Simulation summary

With r²SCAN+rVV10 with HSE06 band edges, we obtain for an antimony-site vacancy (V_{Sb}) in CdAlSbTe (R3m, No. 160) (remark: further charges may be stable) a transition level ε(3+/+) measured from the VBM of 0.10 eV, a transition level ε(3+/+) measured down from the CBM of 1.68 eV, a transition level ε(+/0) measured from the VBM of 0.50 eV, a transition level ε(+/0) measured down from the CBM of 1.27 eV, a transition level ε(0/-) measured from the VBM of 0.65 eV and a transition level ε(0/-) measured down from the CBM of 1.12 eV. Calculations on Mg2Pd3Cu (P4/mmm, No. 123) with r2SCAN meta-GGA yield a bare plasma frequency ωpl of 5.27 eV, a r.m.s. Fermi speed of 7.32 ×10⁵ m/s, a bulk resistivity × electron mean free path of 14.4 ×10⁻¹⁶ Ω m², a lowest Drude plasma frequency of 4.61 eV, a ħω_p (max) of 5.57 eV and a figure of merit ρλ along the optimal transport axis of 12.4 ×10⁻¹⁶ Ω m². Calculations on CoTi4(PO4)6 (R-3, No. 148) with r²SCAN+U yield a root-mean-square displacement of Co along one axis at 298 K of 0.088 angstrom, a root-mean-square displacement of Ti along one axis at 298 K of 0.067 angstrom, a root-mean-square displacement of P along one axis at 298 K of 0.068 angstrom and a root-mean-square displacement of O along one axis at 298 K of 0.099 angstrom. With linear response in r²SCAN, we obtain for NdCoGa5 (P4/mmm) a λe-ph of 0.33. In the lab, unstrained Ag2GeS3 (Cmc21) shows a volume of 22.06 Å³/atom (diffraction). Calculations on Ag2GeS3 (Cc, No. 9) (+0.5% biaxial strain in the (010) plane) with HSE06 hybrid DFT yield an average volume per atom of 22.7 A^3/atom. Calculations on PdH on O-terminated diamond(111) with r²SCAN with HSE06 band edges (remark: this method failed its lab check) yield an Ec − EF at the interface of 4.33 eV and an EF − Ev at the interface of 0.96 eV. With r2SCAN meta-GGA, we obtain for potassium copper phosphate (KCuPO4) (Cmce, No. 64) a shear elastic modulus of 21.5 GPa, a Young's modulus of 55.8 GPa, a transverse contraction ratio of 0.30, a ρ of 3.22 g/cm³, a bulk modulus of 41.8 GPa and a universal elastic anisotropy index of 0.94. With r²SCAN+rVV10, we obtain for FeVSe2 (P-4m2, No. 115) an unscreened free-carrier plasma energy ħω_p of 1.57 eV, a minimum unscreened plasma energy over polarizations of 0.30 eV, a lowest volume plasmon energy Ep of 19.25 eV, a solar absorptance of an opaque sample of 66 %, a luminous transmittance of a 10 nm thick film of 46 % and a hyperbolic bandwidth of 0.00 eV. With rVV10, we obtain for Bi3AsS3Te3 (Pm, No. 6) a softest optical mode frequency at q = 0 (negative if unstable) of -130.2 cm-1. With r2SCAN meta-GGA, we obtain for Ba2HfTiO6 (P4mm) a largest longitudinal piezoelectric stress constant of 1.98 C/m², a maximum d33 over all directions of 9.9 pC/N, a max. piezo charge constant d (shear mode) of 8.4 pC/N, a magnitude of the hydrostatic piezoelectric coefficient dh of 6.5 pC/N, a largest longitudinal piezoelectric voltage constant of 42.1 mV m/N and a maximum thickness-mode electromechanical coupling coefficient k_t² of 7.3 %. With HSE06 hybrid DFT, we obtain for the sodium–platinum complex (Na_{i}–Pt_{Si}) in silicon-I a pairing energy (Fermi level at the valence band maximum, energy released on pairing) of -0.16 eV, a pairing energy (Fermi level in the middle of the gap, energy released on pairing) of 0.28 eV, a pairing energy (Fermi level at the conduction band minimum, energy released on pairing) of 0.84 eV and a pairing energy (neutral defects, energy released on pairing) of 0.85 eV. Calculations on HfMnCo2Ir2Al2 (P-4m2, No. 115) with r2SCAN meta-GGA yield a C11 of 347 GPa, a C12 of 91.5 GPa, a C13 of 159 GPa, a C33 of 292 GPa, a C44 of 132 GPa and a C66 of 69.0 GPa.